Calculated properties

We ran PET-OMat-S (machine-learned potential) on NiCu3 [P4/mmm, No. 123] and found that its volume is 11.5 Å³ per atom.
When NbWCo6 [P-6m2, No. 187] is calculated with DFT (PBEsol), the volume is 11.3 Å³ per atom.
We ran r2SCAN meta-GGA on La4O4(O2)F2 [Cmm2] and found that its volume is 16.7 Å³ per atom.
We ran PET-OMAD-S+D3(BJ) (machine-learned potential) on cubic diamond (carbon) (+2% biaxial strain in the (001) plane) and found that its volume is 5.8 Å³ per atom. When unstrained C (Fd-3m) is measured, the volume is 5.67 Å³/atom (313 K, diffraction).
When RuBe2 [P-62m, No. 189] is calculated with r2SCAN meta-GGA, the volume is 10.5 Å³ per atom.
When rock-salt baria is calculated with PET-OMAD-S (machine-learned potential), the volume is 20.9 Å³ per atom.
We ran r2SCAN meta-GGA on wurtzite beryllium monoxide and found that its volume is 6.9 Å³ per atom. In the lab, it shows a volume of 6.90 Å³/atom (diffraction).
When SrZn2As2 [P-3m1, No. 164] is calculated with PET-OMAD-S (machine-learned potential), the volume is 21.8 Å³ per atom.
We ran TPSS on half-Heusler MgCuSn and found that its volume is 19.8 Å³ per atom. As measured, it has a volume of 20.09 Å³/atom (diffraction).
When Ca3PtO4 [C2/m, No. 12] is calculated with r2SCAN+rVV10, the volume is 13.3 Å³ per atom.
We ran r2SCAN+D4 on Ge2P2S6 [P3, No. 143] and found that its volume is 22.8 Å³ per atom.
When rock-salt sodium fluoride [Fm-3m, No. 225] is calculated with PBE+D3, the volume is 12.6 Å³ per atom. As measured, NaF (Fm-3m) has a volume of 12.44 Å³/atom (303 K, diffraction).
When NaSbF6 [Fm-3m] (at 5 GPa) is calculated with r2SCAN meta-GGA, the volume is 15.8 Å³ per atom. As measured, NaSbF6 (Fm-3m) at ambient pressure has a volume of 17.13 Å³/atom (diffraction).
We ran DFT-LDA on A15 V3Ge [Pm-3n] and found that its volume is 12.6 Å³ per atom. In experiments on it, the volume is 13.48 Å³/atom (diffraction).
We ran r2SCAN meta-GGA on NaCu2O2(SO4)2 [C2/m, No. 12] and found that its volume is 11.8 Å³ per atom.
When Zr3NbC2N2 [R-3m, No. 166] is calculated with r2SCAN meta-GGA, the volume is 12.1 Å³ per atom.
We ran r2SCAN+D4 on Hg2BrCl [I4mm] and found that its volume is 29.2 Å³ per atom.
We ran r2SCAN meta-GGA on B2 ZrRu [Pm-3m, No. 221] and found that its volume is 17.3 Å³ per atom. Experiment gives it a volume of 17.16 Å³/atom (diffraction).
We ran r2SCAN meta-GGA on HfIrGe [Pnma, No. 62] and found that its volume is 16.4 Å³ per atom.
When RhSb [P63/mmc] is calculated with DFT (PBE), the volume is 19.6 Å³ per atom. Experiment gives RhSb (Pnma) a volume of 18.26 Å³/atom (diffraction).
We ran r2SCAN+rVV10 on Tl2FeGaSe4 [Cm] and found that its volume is 27.2 Å³ per atom.
We ran DFT (PBEsol) on rock-salt HfC [Fm-3m] and found that its volume is 12.2 Å³ per atom.
When wurtzite aluminium nitride [P63mc, No. 186] (+3% uniaxial strain along [11-20]) is calculated with MEAM (force field), the volume is 10.5 Å³ per atom. In the lab, unstrained AlN (P63mc) shows a volume of 10.43 Å³/atom (diffraction).
When InAlPAs [Pmm2] (-0.5% biaxial strain in the (001) plane) is calculated with DFT (PBEsol), the volume is 23.9 Å³ per atom.